Computed values

In experiments on Ca3NBi (Pm-3m), the volume is 23.36 Å³/atom (diffraction). PET-OMAD-S+D3(BJ) (machine-learned potential) predicts that antiperovskite Ca3NBi has an average volume per atom of 21.7 Å³/atom.
r2SCAN+rVV10 gives Cd7 In2 Te10 (space group C2) an average volume per atom of 34.8 Å³/atom.
Experimentally, Ga2O3 (C2/m) at ambient pressure has a volume of 10.44 Å³/atom (273 K, diffraction). DFT (PBE) predicts that corundum-type gallium oxide (at a pressure of 6 GPa) has an average volume per atom of 10.0 Å³/atom.
r2SCAN meta-GGA predicts that A15 Mo3Al (space group Pm-3n) (at 12 GPa) has an average volume per atom of 14.4 Å³/atom.